DFT results

[r2SCAN meta-GGA] Lu3AlO6 (space group R-3), (10-11) face, top layer half a plane of Lu, then O: mean surface energy = 1.55 J/m², filled surface states above valence top = 0.68 eV, empty surface states below conduction bottom = 1.29 eV, mean tensile surface stress averaged over directions = 1.7 N/m
[HSE06 hybrid DFT] Ca2V2O7 (space group P-1): theoretical least direct gap = 4.59 eV, theoretical band gap with spin-orbit coupling = 4.56 eV; vs experiment: band gap = 2.67 eV (powder, UV-visible absorption edge)
[mBEEF] ordered W0.25Mo0.75 (space group Immm): density of states within about 0.2 eV of the Fermi level = 0.528 states/eV per atom, mean Fermi velocity = 7.491 10⁵ m/s
[r2SCAN meta-GGA] ZnTi4N2S (space group P-6m2): electrons per atom (filled shells, Zn 3d) = 9.9, band centre from the Fermi level (filled shells, Zn 3d) = -6.93 eV, electrons per atom (filled shells, Ti 3d) = 2.8, band centre from the Fermi level (filled shells, Ti 3d) = -2.80 eV, electrons per atom (filled shells, N 2p) = 4.2, band centre from the Fermi level (filled shells, N 2p) = -5.64 eV
[r2SCAN+rVV10] ordered VCl0.5I2.5 (space group Amm2): volume = 33.5 Å³/atom
[r2SCAN+rVV10] ordered Mg0.5Zn0.5Te (space group Pna21): energy above hull = 17 meV/atom, cohesive energy = 2.89 eV/atom, density = 4.66 g/cm³, formation energy with spin-orbit coupling = -0.755 eV/atom
[DFT (PBEsol)] ordered Ga0.125Al0.875N (space group Cmmm): volume = 8.4 Å³/atom
[r2SCAN+U and HSE06] MnCrVO4 (space group Imma) (remark: has imaginary modes): electronic permittivity = 4.51, refractive index = 2.12, birefringence = 0.063, reflectance below the gap = 0.129, electronic polarisability = 9.86 Å³ per formula unit, highest polar longitudinal frequency = 699 cm-1
[DFT (PBEsol)] CdMg2S2Se (space group R3m), under an applied pressure of 2 GPa (remark: without LO-TO splitting): highest zone-center phonon frequency = 351 cm-1
[DFT (PBEsol)] PbCdSn2Se4 (space group P2/m), uniaxial [100] strain of +1.5%, laterally clamped: lowest optical phonon at the zone centre (negative if imaginary) = 31.27 cm⁻¹
[r2SCAN with HSE06 band edges] orthorhombic ZnTa2O6, interstitial Zn (Zn_i), Δμ at the growth limit of lowest defect ΔHf (remark: further charges may be stable): formation energy with Fermi level at valence band top (charge +2) = -5.60 eV
[r2SCAN meta-GGA] ZnGa4Al4 (space group I4/mmm): nearest neighbours (Zn–Ga) = 2.80 Å, nearest neighbours (Ga–Al) = 2.81 Å
[r2SCAN meta-GGA] NaBiTe2 (space group R-3m): lowest optical phonon at the zone centre (negative if imaginary) = 61.69 cm⁻¹, mean electronic relative permittivity = 11.85, long-wavelength refractive index (mean over directions) = 3.443
[r2SCAN meta-GGA] Sc3InGa2N6 (space group Amm2), neutral In-on-Sc antisite (InSc) (site 3 of 3), pure-element reservoirs, 24-atom supercell: formation energy = 4.50 eV
[r2SCAN meta-GGA] WRh3 (space group Pm-3m): density of states within about 0.2 eV of the Fermi level = 0.671 states/eV per atom, mean Fermi velocity = 4.134 10⁵ m/s, shear modulus (Hill average) = 169.2 GPa, Young's modulus (Hill average) = 429.8 GPa, energy relative to the P63/mmc structure = 55.13 meV/atom, Poisson's ratio (Hill average) = 0.270
[r2SCAN+U] TmCrO4 (space group I4122) (remark: 4f levels left out; 4f moments left out): gap slope with pressure = 1.4 meV/GPa, theoretical gap slope with log volume = -0.20 eV, theoretical least direct gap slope with log volume = 0.15 eV, log moment slope with log volume = 0.40, hydrostatic bulk modulus = 148 GPa
[HSE06 hybrid DFT] beta-Ga2O3 (space group C2/m), Be on Ga's site next to Zr on Ga's site (remark: shallow levels aren't counted): highest stable charge = 1 e, lowest stable charge = 0 e
[r2SCAN meta-GGA] Mg(HSeO3)2 (space group P21/c): electron Frohlich coupling = 3.50, electron polaron binding = 258 meV, electron polaron mass = 4.4 m_e, hole Frohlich coupling = 7.23, mean longitudinal polar phonon = 70 meV
[r2SCAN with HSE06 band edges] BeZnSi2As4 (space group I-4), Li replacing Be (LiBe): transition level above valence band (0/-1) = 0.05 eV, transition level below conduction band (0/-1) = 1.71 eV
[r2SCAN meta-GGA] IrPd2Sb6 (space group P-31m), Sb-121 Moessbauer spectrometry: isomer shift against InSb (Sb) = -0.74 mm/s, quadrupole coupling (Sb) = -6.14 mm/s, field gradient Vzz (Sb) = 14.0 ×10²¹ V/m², field gradient's asymmetry (Sb) = 0.49
[r2SCAN+rVV10] BaAg2Bi2 (space group P4/nmm): states at the Fermi level = 0.31 per eV per atom
[r2SCAN+SOC] RbKRe2O8 (space group C2/m): valence spin splitting = 0.00 meV, valence spin splitting coefficient α = 0.00 eV Å, conduction spin splitting = 0.00 meV, conduction spin splitting coefficient α = 0.00 eV Å
[r2SCAN meta-GGA] ScTi2In (space group Ama2): site moments (Sc) = 0.37 μB, site moments (In) = -0.08 μB
[r2SCAN+rVV10] Cs2GeCl4 (space group Fmm2), (100) surface: surface energy = 0.16 J/m2